Computed values

We ran r²SCAN+rVV10 on Nb4N5 [I4/m] and found that its ΔEf is -1.30 eV atom⁻¹.

We ran r2SCAN meta-GGA on TaRhBaO6 [P312] and found that its ΔEf is -2.22 eV atom⁻¹.

We ran r²SCAN+rVV10 on Na3BiSc2Te6 [C2/m] and found that its ΔEf is -1.15 eV atom⁻¹.

When AlZn2Ni3 [P-3m1] is calculated with r2SCAN meta-GGA, the ΔEf is -0.39 eV atom⁻¹.

When PrTbNBr3 [C2/m] is calculated with r²SCAN+rVV10, the ΔEf is -2.11 eV atom⁻¹.

When Ruddlesden-Popper TiSr2O4 [I4/mmm] is calculated with rev-vdW-DF2, the ΔEf is -3.28 eV atom⁻¹. As measured, it has a formation enthalpy of -2288 kJ/mol (298 K, Kubaschewski's thermochemical tables).

When CuRu2NbTa2 [P4mm] is calculated with r2SCAN meta-GGA, the ΔEf is -0.17 eV atom⁻¹.

When Rb2PO3 [C2/m] is calculated with r2SCAN meta-GGA, the ΔEf is -2.27 eV atom⁻¹.

We ran SCAN+rVV10 on BaPdO3 [P63mc] and found that its ΔEf is -1.80 eV atom⁻¹.

When K3AsO3S [R3c] is calculated with r2SCAN meta-GGA, the ΔEf is -1.69 eV atom⁻¹.

When CuCoF4 [P-42_1m] (2/2 SL) is calculated with GGA-PBEsol, the ΔEf is -1.59 eV atom⁻¹.

We ran r2SCAN meta-GGA on Al4FeSc2Si2 [I4/mmm] and found that its ΔEf is -0.48 eV atom⁻¹.

When ZnAu2Cl4 [I-4] is calculated with GGA-PBEsol, the ΔEf is -0.40 eV atom⁻¹.

We ran SevenNet-0 (machine-learned potential) on Zr3Pt [Pm-3n] and found that its ΔEf is -0.49 eV atom⁻¹.

We ran DFT-LDA on NiCo3Ta2 [R-3m] (remark: doubtful: it includes the strain energy of another functional's geometry) and found that its ΔEf is -0.29 eV atom⁻¹.

When CsCl-type CdCa is calculated with r²SCAN+rVV10, the ΔEf is -0.37 eV atom⁻¹.